Simulation summary

| formula | space group | expt. | theory | energy above the convex hull [meV/atom] | atomisation energy per atom [eV atom⁻¹] | theoretical density [g/cm^3] | DFT+SOC formation energy [eV atom⁻¹] |
|---|---|---|---|---|---|---|---|
| Pb2ZnTeO6 | C2/m | - | r²SCAN | 33 | 3.94 | 9.07 | -1.223 |
| Rb3AuSi4 | Pmmn | - | r²SCAN | 0.0 | 3.25 | 3.67 | -0.212 |
| Cs2NaIrH6 | P-3m1 | - | r²SCAN | 0.0 | 2.82 | 4.15 | -0.461 |
| MoTe2 | P-6m2 | MoTe2 (P21/m): formation enthalpy -84 kJ/mol (powder, 298.15 K, quoted from O'Hare and Hope); MoTe2 (P63/mmc): cohesive energy 4.05 eV per atom (heats of formation), density 7.7 g/cm³ | r2SCAN+rVV10 | 11 | 3.96 | 7.32 | -0.286 |